Calculated properties

When Sc₂Pd₆H (scandium palladium hydride) [No. 123] is calculated with PBEsol, quasi-harmonic to first order, at constant pressure, with the electrons' part, if any, the Cp at room temperature (PBEsol) is 214.2 J/(mol K).
When CaLaAlO₄ (calcium lanthanum aluminum oxide) [No. 107] is calculated with PET-MAD, quasi-harmonic to first order, at constant pressure (on a structure that the potential relaxed and DFT didn't), the MLIP-predicted specific heat at constant pressure at room temperature is 140.0 J/(mol K).
In the lab, HfSiO4 (I41/amd) shows a linear thermal expansion coefficient of 3.6 10⁻⁶/K (298 to 1573 K, XRD). We ran PET-OMAD-S (machine-learned potential) on HfSiO4 [I41/amd] and found that its average linear CTE at room temperature is 2.658 ppm/K, its Grüneisen constant γ at room temperature is 0.671, its heat capacity Cp at room temperature is 101.64 J/(mol K) and its entropy (298.15 K) is 92.22 J/(mol K).
We ran PBEsol, quasi-harmonic to first order, at constant pressure, with the electrons' part, if any on CsRbGeF₆ [No. 156] and found that its Cp at room temperature (PBEsol) is 198.9 J/(mol K).
When LaNiGe (lanthanum nickel germanide) [No. 62] is calculated with a learned potential, quasi-harmonic to first order, at constant pressure, on a structure that the potential relaxed and DFT didn't, the MLIP-predicted specific heat at constant pressure at room temperature is 75.0 J/(mol K).
As measured, GaSb (F-43m) has a linear thermal expansion coefficient of 6.7 10⁻⁶/K (zincblende), a Grüneisen parameter of 0.75 (high-temperature value, thermal expansion), a heat capacity of 48.5 J/(mol K) (298.15 K, evaluated compilation) and a standard entropy of 76.1 J/(mol K) (298 K). We ran DFT-PBEsol on cubic GaSb and found that its average linear CTE at room temperature is 6.479 ppm/K, its Grüneisen constant γ at room temperature is 0.730, its heat capacity Cp at room temperature is 47.80 J/(mol K) and its entropy (298.15 K) is 77.32 J/(mol K).
When RbAc₂CuTeSe₃ [No. 63] (element: Cu) is calculated with PBEsol, harmonic, at constant volume, the PBEsol harmonic phonon heat capacity CV at 298 K is 195.2 J/(mol K).
We ran PET-OMAD-S (machine-learned potential) on InBP2 [R3m] and found that its entropy (298.15 K) is 90.72 J/(mol K).
When CaRhSi₂ (calcium rhodium silicide) [No. 63] (element: Rh) is calculated with a learned potential, harmonic, on a structure that the potential relaxed and DFT didn't, the edge ratio ν_high/ν_low of the lowest-lying vibrational band gap predicted by an ML potential (1 for a gapless spectrum) is 1.09, the EZP (ML potential) is 40.9 meV per atom, the harmonic lattice entropy at 298 K from ML force field phonons is 112.4 J/(mol K), the Rh phonon band center (MLIP) is 150 cm⁻¹ and the rms displacement of Rh along one axis at 298 K from a machine-learned potential is 0.093 Å.
When LuCu₂Si₂ (lutetium copper silicide) [No. 139] is calculated with DFT-PBEsol, the lowest optical phonon frequency at Γ (imaginary shown as negative) is 118.7 cm⁻¹, the average linear CTE at room temperature is 11.13 ppm/K, the Grüneisen constant γ at room temperature is 1.729, the heat capacity Cp at room temperature is 114.50 J/(mol K) and the entropy (298.15 K) is 146.95 J/(mol K).
We ran self-consistent phonons (a learned potential corrected by r²SCAN+rVV10, on DFT's structure as the potential relaxed it when warm) on SrSn₄Te₅ (strontium tin telluride) [No. 87] (temperature: 600) and found that its SCPH lattice vibrational free energy at 600 K (r2SCAN-corrected machine-learned force field) is -264.6 meV per atom and its SCPH vibrational entropy S_vib at 600 K (r2SCAN-corrected potential) is 674 J/(mol K).
We ran PET-OMAD-S (machine-learned potential) on Al₂NP [No. 160] and found that its lowest optical phonon frequency at Γ (imaginary shown as negative) is 163.3 cm⁻¹, its average linear CTE at room temperature is 6.338 ppm/K, its linear thermal expansion coefficient perpendicular to the c axis at room temperature is 9.216 ppm/K, its linear thermal expansivity along c at room temperature is 0.581 ppm/K, its Grüneisen constant γ at room temperature is 1.025 and its heat capacity Cp at room temperature is 76.20 J/(mol K).
Measurements on NaI (Fm-3m) find a linear thermal expansion coefficient of 45.5 10⁻⁶/K (300 K), a Grüneisen parameter of 1.9 (298.15 K, thermodynamic), a heat capacity of 52 J/(mol K) (cubic, 273 K) and a standard entropy of 98.5 J/(mol K) (298 K). When NaI (sodium iodide) [No. 225] is calculated with DFT-PBE, the average linear CTE at room temperature is 45.84 ppm/K, the Grüneisen constant γ at room temperature is 1.784, the heat capacity Cp at room temperature is 52.72 J/(mol K) and the entropy (298.15 K) is 101.12 J/(mol K).
When BaMg2BiAs [C2/m] is calculated with PET-OMAD-S (machine-learned potential), the average linear CTE at room temperature is 15.93 ppm/K, the Grüneisen constant γ at room temperature is 1.394, the heat capacity Cp at room temperature is 121.65 J/(mol K) and the entropy (298.15 K) is 197.55 J/(mol K).
We ran DFT-PBEsol on the Mo-Ta-W compound MoTaW₂ [No. 123] and found that its lowest optical phonon frequency at Γ (imaginary shown as negative) is 150.1 cm⁻¹, its average linear CTE at room temperature is 4.616 ppm/K, its linear thermal expansion coefficient perpendicular to the c axis at room temperature is 4.600 ppm/K, its linear thermal expansivity along c at room temperature is 4.646 ppm/K, its Grüneisen constant γ at room temperature is 1.599 and its heat capacity Cp at room temperature is 95.88 J/(mol K).
We ran DFT-PBEsol on CdAgSb (cadmium silver antimonide) [No. 216] and found that its lowest optical phonon frequency at Γ (imaginary shown as negative) is 92.20 cm⁻¹, its average linear CTE at room temperature is 17.02 ppm/K, its Grüneisen constant γ at room temperature is 2.122, its heat capacity Cp at room temperature is 76.41 J/(mol K) and its entropy (298.15 K) is 145.38 J/(mol K).
In experiments on LiAl (Fd-3m), the standard entropy is 46.9 J/(mol K) (298 K). We ran PET-OMAD-S (machine-learned potential) on beta-LiAl [Fd-3m] and found that its lowest optical phonon frequency at Γ (imaginary shown as negative) is 270.4 cm⁻¹, its average linear CTE at room temperature is 22.25 ppm/K, its Grüneisen constant γ at room temperature is 1.367, its heat capacity Cp at room temperature is 44.74 J/(mol K) and its entropy (298.15 K) is 46.28 J/(mol K).
When rocksalt YS [No. 225] is calculated with DFT (LDA), the average linear CTE at room temperature is 10.01 ppm/K, the Grüneisen constant γ at room temperature is 1.742, the heat capacity Cp at room temperature is 46.64 J/(mol K) and the entropy (298.15 K) is 58.14 J/(mol K).
We ran a learned potential, harmonic, on a structure that the potential relaxed and DFT didn't on ZrTi4H5 [P42/m] (element: H) and found that its edge ratio ν_high/ν_low of the lowest-lying vibrational band gap predicted by an ML potential (1 for a gapless spectrum) is 3.44, its EZP (ML potential) is 141.6 meV per atom, its harmonic lattice entropy at 298 K from ML force field phonons is 150 J/(mol K), its H phonon band center (MLIP) is 1323 cm⁻¹ and its rms displacement of H along one axis at 298 K from a machine-learned potential is 0.128 Å.
Experiment gives NiP2 (Pa-3) a heat capacity of 66.96 J/(mol K) (cubic pyrite type, ceramic, 303.64 K, calorimetry with 4He cooling). We ran r²SCAN, quasi-harmonic to first order, at constant pressure, with the electrons' part, if any on cubic NiP₂ and found that its r2SCAN-calculated heat capacity Cp at room temperature is 62.7 J/(mol K).
When CsKMg₂F₆ (cesium potassium magnesium fluoride) [No. 225] is calculated with a learned potential, quasi-harmonic to first order, at constant pressure, on a structure that the potential relaxed and DFT didn't, the MLIP-predicted specific heat at constant pressure at room temperature is 225 J/(mol K).
We ran DFT-PBEsol on the Ca-Hg compound CaHg [No. 166] and found that its average linear CTE at room temperature is 21.64 ppm/K, its Grüneisen constant γ at room temperature is 1.728, its heat capacity Cp at room temperature is 51.12 J/(mol K) and its entropy (298.15 K) is 96.42 J/(mol K).
We ran PET-MAD, by thermodynamic integration on Th2ReOs3 [Cmcm] and found that its melting point predicted by a universal machine-learning interatomic potential is 1657 K, its ΔH_fus (uMLIP) is 152.4 kJ/mol and its ΔV/V on melting (uMLIP) is 8.9 %.
When rocksalt YSe is calculated with DFT-PBEsol, the average linear CTE at room temperature is 12.45 ppm/K, the Grüneisen constant γ at room temperature is 1.874, the heat capacity Cp at room temperature is 49.46 J/(mol K) and the entropy (298.15 K) is 75.46 J/(mol K).
When CsNa₂Li₂Cl₅ (cesium sodium lithium chloride) [No. 38] is calculated with a learned potential, harmonic, on a structure that the potential relaxed and DFT didn't, the edge ratio ν_high/ν_low of the lowest-lying vibrational band gap predicted by an ML potential (1 for a gapless spectrum) is 1.03, the EZP (ML potential) is 30.4 meV per atom and the harmonic lattice entropy at 298 K from ML force field phonons is 362 J/(mol K).
In the lab, AlCu3 (phase not stated) shows a heat capacity of 97.24 J/(mol K) (290 to 373 K, mean over 17-100 C). We ran DFT-PBEsol on L12 AlCu₃ and found that its average linear CTE at room temperature is 14.55 ppm/K, its Grüneisen constant γ at room temperature is 2.030, its heat capacity Cp at room temperature is 95.92 J/(mol K) and its entropy (298.15 K) is 121.92 J/(mol K).
When BN (w-BN (wurtzite), P63mc) at ambient pressure is measured, the heat capacity is 16.51 J/(mol K) (300 K). When BN (wurtzite (w-BN), P63mc) at ambient pressure is measured, the linear thermal expansion coefficient is 2.7 10⁻⁶/K. When BN (wurtzite, P63mc) at ambient pressure is measured, the linear thermal expansion coefficient is 2.3 10⁻⁶/K (in the basal plane, 300 K) and the linear thermal expansion coefficient is 2.7 10⁻⁶/K (along c, 300 K). When w-BN (at 16 GPa) is calculated with PET-OMAD-S (machine-learned potential), the lowest optical phonon frequency at Γ (imaginary shown as negative) is 442.0 cm⁻¹, the average linear CTE at room temperature is 1.179 ppm/K, the linear thermal expansion coefficient perpendicular to the c axis at room temperature is 1.012 ppm/K, the linear thermal expansivity along c at room temperature is 1.513 ppm/K, the Grüneisen constant γ at room temperature is 0.652 and the heat capacity Cp at room temperature is 16.036 J/(mol K).
When PdPtP₄ (palladium platinum phosphide) [No. 14] is calculated with PBEsol, harmonic, the edge ratio ν_high/ν_low of the lowest-frequency vibrational band gap calculated with PBEsol (1 if no gap opens) is 1.1, the zero-point vibrational energy calculated with PBEsol is 54.6 meV per atom and the harmonic lattice entropy at 298 K from PBEsol phonons is 127.2 J/(mol K).
We ran a learned potential, harmonic, at constant volume, on a structure that the potential relaxed and DFT didn't on LaTc₂Ga₂B (lanthanum technetium gallium boride) [No. 123] (at: A) and found that its lattice specific heat Cv at 298 K (harmonic phonons, ML potential) is 131.4 J/(mol K).
Experiment gives FeAs2 (Pnnm) a heat capacity of 17.8 cal/(mol K) (283 to 373 K) and a standard entropy of 80.1 J/(mol K) (298.15 K, evaluated compilation). When löllingite (FeAs₂) is calculated with PET-OMAD-S (machine-learned potential), the lowest optical phonon frequency at Γ (imaginary shown as negative) is 117.2 cm⁻¹, the average linear CTE at room temperature is 7.446 ppm/K, the Grüneisen constant γ at room temperature is 1.237, the heat capacity Cp at room temperature is 68.58 J/(mol K) and the entropy (298.15 K) is 80.31 J/(mol K).
We ran PBEsol, quasi-harmonic to first order, at constant pressure, with the electrons' part, if any on La₂Al₃Ge₄ (lanthanum aluminum germanide) [No. 64] and found that its Cp at room temperature (PBEsol) is 219.6 J/(mol K).
When GeSi7 [P3m1] is calculated with PET-OMAD-S (machine-learned potential), the entropy (298.15 K) is 176.96 J/(mol K).